[PET-OMat-S+D3(BJ) (machine-learned potential)] hexagonal lithium peroxide: V/N = 7.8 Å³/atom; vs experiment: volume 8.37 Å³/atom (diffraction)
[MACE-MPA-0 (machine-learned potential)] MgYZn4 in Immm: V/N = 19.0 Å³/atom
[CHGNet 0.3.0 (machine-learned potential)] Ag1 Ba2 Fe1 O6 in Fm-3m, no. 225 (remark: not the ground state): V/N = 13.8 Å³/atom
[DFT-r2SCAN] Ag2 Li1 O4 V1 in Pc, no. 7: V/N = 13.2 Å³/atom
[r2SCAN+rVV10] Sb2 Se2 Te1 in C2/m, no. 12: V/N = 29.9 Å³/atom; vs experiment: Sb2 Se2 Te1 (R3m): volume 28.79 Å³/atom (diffraction)
[MACE-MPA-0 (machine-learned potential)] Er2 Mg1 in I4/mmm, no. 139: V/N = 28.1 Å³/atom
[DFT-r2SCAN] P4 Sc3 Zr1 in P6_3/mmc, no. 194: V/N = 18.7 Å³/atom
[DFT-r2SCAN] La8FeAg2 in C2/m: V/N = 32.9 Å³/atom
[r2SCAN+rVV10] Ge1 Se4 Tl2 U1 in P2/m, no. 10: V/N = 28.1 Å³/atom
[DFT-r2SCAN] AgBI4 in I-4: V/N = 37.0 Å³/atom
[r2SCAN+rVV10] Ce2 Se6 Tl3 U1 in C2/m, no. 12: V/N = 30.7 Å³/atom
[DFT-r2SCAN] Mg2 Sn1 Zn2 in Cmmm, no. 65: V/N = 19.3 Å³/atom